Computed values

formula  symmetry  case  theory  remark  result  lab value
Yb2Co3Ga9  No. 63  -  r2SCAN  -  unscreened plasma frequency 2.59 eV; rms electron group velocity at E_F 2.48 ×10⁵ m/s; product of electrical resistivity ρ and carrier mean free path λ 19.8 ×10⁻¹⁶ Ω m²; smallest principal plasma frequency 1.86 eV; largest intraband plasma frequency 2.99 eV; figure of merit ρλ along the optimal transport axis 15.7 ×10⁻¹⁶ Ω m²  -
Ni3P2Se8  P-3m1  at 600 K  r2SCAN+rVV10  -  lattice thermal conductivity (κ_l) along [100] 0.98 W/(m K); lattice thermal conductivity along [010] 0.98 W/(m K); c-axis lattice thermal conductivity 0.75 W/(m K)  -
ScRh4ZnIn2  No. 123  -  r2SCAN  -  per-atom electron population of the occupied In(5s) states 1.1; occupied In 5s band centre relative to E_F -6.55 eV; per-atom electron population of the occupied In(5p) states 2.2; occupied In 5p band centre relative to E_F -3.48 eV  -
V(CO3)2  P21/c  -  r2SCAN+U  -  per-atom electron population of the occupied V(3d) states 2.9; VBM-referenced center of mass of the occupied V 3d partial DOS -3.40 eV; per-atom electron population of the occupied C(2p) states 1.4; VBM-referenced center of mass of the occupied C 2p partial DOS -6.72 eV; per-atom electron population of the occupied O(2p) states 4.7; VBM-referenced center of mass of the occupied O 2p partial DOS -3.98 eV  -
LaScO3  R-3c  holes  HSE06+SOC  -  (S²σ/τ)_max at T = 600 K 37 ×10¹⁰ W/(m K² s); (S²σ/τ)_max at T = 900 K 53 ×10¹⁰ W/(m K² s)  -
antiperovskite Ca3PbO  Pm-3m  -  r2SCAN  -  volume per atom 22.6 Å³/atom  volume 22.77 Å³/atom (diffraction)
MoPt2Ag  No. 123  -  r2SCAN  -  single-crystal elastic constant C11 373 GPa; single-crystal elastic constant C12 105 GPa; single-crystal elastic constant C13 156 GPa; single-crystal elastic constant C33 277 GPa; single-crystal elastic constant C44 84.4 GPa; single-crystal elastic constant C66 70.0 GPa  -
YPtIn6  P4/mmm  -  r2SCAN  -  Fermi-level DOS including spin-orbit effects 0.21 per eV per atom  -
Ba4CaMn2MoO12  R3m  at 300 K  r2SCAN+U  -  heat-carrier mean free path (median) 5.1 nm; median speed of heat-carrying phonons 2.2 km s⁻¹; median relaxation time of heat-carrying phonons 2.4 ps  -
BaErCuSe3  No. 63  for T = 600 K  r2SCAN+rVV10  -  κ_ph 1.2 W/(m K); lattice thermal conductivity κ_l in the absence of isotopic disorder 1.2 W/(m K); phonon thermal conductivity κ_ph in grains of size 100 nm 0.97 W/(m K); lattice heat diffusivity 0.71 mm²/s; ρc_v 1.64 MJ/(m³ K); mode-heat-capacity-weighted average anharmonic linewidth as a percentage of frequency 5.2  -
KTa(PO4)2  No. 147  -  r2SCAN  -  electron effective mass m* 2.80 m₀  -
Ni4Pd2Pt  Cmmm  -  r2SCAN  -  magnetic moment on the palladium atom 0.23 Bohr magnetons; magnetic moment on the platinum atom 0.25 Bohr magnetons  -
V2Pd13  P-1  -  r2SCAN  -  mean net atomic charge of V from Bader analysis 1.28 e; mean net atomic charge of Pd from Bader analysis -0.20 e  -
La6Ir2Te3Se  C2/m  (20-1) surface, ending in half a plane of Te over Te and 3 La  r2SCAN+rVV10  -  direction-averaged surface stress (tensile positive) 0.1 N/m  -
AgTeSe2  Pmn21  -  r2SCAN+rVV10  -  orbital-resolved DOS at E_F for Ag 4d (eV⁻¹ per Ag atom) 0.11; orbital-resolved DOS at E_F for Te 5s (eV⁻¹ per Te atom) 0.008; orbital-resolved DOS at E_F for Te 5p (eV⁻¹ per Te atom) 0.22; orbital-resolved DOS at E_F for Se 4p (eV⁻¹ per Se atom) 0.34  -
tellurium dioxide  No. 43  Al atom occupying a Te lattice site  r2SCAN with HSE06 band edges  further charges may be stable  (-/3-) transition level above the valence band 3.43 eV; (-/3-) transition level below the conduction band 0.97 eV  -